r²SCAN+rVV10 gives Si0.76B0.24O0.327N1.035 glass (remark: a learned potential made the glass) a speed of sound (longitudinal) of 9.28 km s⁻¹ and a transverse acoustic velocity of 5.34 km s⁻¹.
DFT (r2SCAN) predicts that the (013) surface of TaPt2 in Immm has a γ_surf of 2.42 J/m².
r²SCAN+SOC predicts that the cesium calcium copper sulfide Cs2CaCu2S4 in C2/m has an electronic density of states near the Fermi level (within about 0.2 eV) of 0.746 states/eV per atom.
DFT (LDA) predicts that the europium gallium selenide EuGa2Se4 in Fddd has a lattice parameter a of 12.556 angstrom, a unit cell dimension b of 20.713 angstrom and a c-axis lattice parameter of 20.872 angstrom. Measurements on it find a = 12.736, b = 21.336, c = 21.579 Å (diffraction, on the paper's own axes).
HSE06 + spin-orbit coupling gives electrons in MgCdSeS in P3m1 an absolute Seebeck coefficient S(T = 300 K) at doping level N = 1e+18 cm⁻³ of -280 uV/K, an absolute Seebeck coefficient S(T = 300 K) at doping level N = 1e+19 cm⁻³ of -111 uV/K and an absolute Seebeck coefficient S(T = 300 K) at doping level N = 1e+20 cm⁻³ of -29 uV/K.
DFT (r2SCAN) gives the calcium tin iridium oxide CaSnIrO6 in P-31c a shear modulus μ of 50.0 GPa, a modulus of elasticity in tension of 130 GPa, a ν of 0.30, a crystallographic density Dx of 6.21 g/cm3, an inverse volume compressibility of 92.2 GPa and an AU of 0.80.
DFT (r2SCAN) predicts that LuBiO2 in R-3m (at 300 K) (remark: metallic, and in good metals electrons carry most of the heat; the lattice part leaves out scattering by electrons, so may be too high) has a phononic part of the thermal conductivity for heat flow along the crystallographic a axis of 7.5 W/(m·K), a lattice thermal conductivity along the b axis of 7.5 W/(m·K) and a lattice thermal conductivity κl in the c direction of 6.8 W/(m·K).
PBEsol + spin-orbit coupling predicts that intermetallic Rh3Zn2Sn in P-3m1 has a phonon energy at which the cumulative resistivity at 77 K reaches 50% of its total of 14 meV.
DFT (r2SCAN) gives the sodium lanthanum uranium sulfide Na3LaU2S6 in C2/m a La magnetic moment of 0.06 Bohr magnetons and a U magnetic moment of 2.57 Bohr magnetons.
r²SCAN+U predicts that NaCo2(SeO4)2(OH)·H2O in Cm has an average net Bader charge per Na atom of 0.91 e, an average net Bader charge per Co atom of 1.47 e, an average net Bader charge per H atom of 0.65 e, an average net Bader charge per Se atom of 2.97 e and an average net Bader charge per O atom of -1.17 e.
r²SCAN+rVV10 predicts that a CaTi2O4(001)/CuInO2(01-12) junction has a shortest nearest-neighbour distance across the interface of 2.27 angstrom and an interface dipole potential step ΔV of -1.50 eV.
DFT (r2SCAN) gives intermetallic Ba12MgAu6 in Im-3 a formation energy of -0.51 eV per atom.